As measured, FeCr2O4 (spinel, Fd-3m, Z = 8) is found to have a cell volume V of 591.4 Å³.

As measured, H14PbC4Br4N2 (P-1, Z = 2, 173 K, diffraction) is found to have a cell volume V of 655.7 Å³.

RbVI3 (P63cm, 30 atoms per cell, diffraction) was studied experimentally, and its cell volume V equals 1133 Å³.

As measured, ErCo2Ge2 (I4/mmm, Z = 2, powder X-ray diffraction) is found to have a cell volume V of 156.2 Å³.

SrMnGe (P4/nmm, 6 atoms per cell, diffraction) was studied experimentally, and its cell volume V equals 145.6 Å³.

As measured, ZnO (wurtzite (B4), P63mc, Z = 2, powder, 300 K, energy-dispersive synchrotron XRD) is found to have a cell volume V of 47.56 Å³.

As measured, YBiPd (F-43m, 12 atoms per cell) is found to have a cell volume V of 292.8 Å³.

As measured, IrF3 (VF3 type, R-3c, hexagonal axes, Z = 6) is found to have a cell volume V of 292.1 Å³.

Er4Rh7Sb6 (Im-3m, 34 atoms per cell, single crystal, single-crystal X-ray diffraction) was studied experimentally, and its cell volume V equals 654 Å³.

As measured, (HgCl)3OCl (cubic, P213, 32 atoms per cell, single crystal, X-ray diffraction) is found to have a cell volume V of 783.8 Å³.

As measured, Mg3N2 (Ia-3, 80 atoms per cell) is found to have a cell volume V of 989.7 Å³.

Dy2Ti3Si4 (P41212, Z = 4, diffraction) was studied experimentally, and its cell volume V equals 623.8 Å³.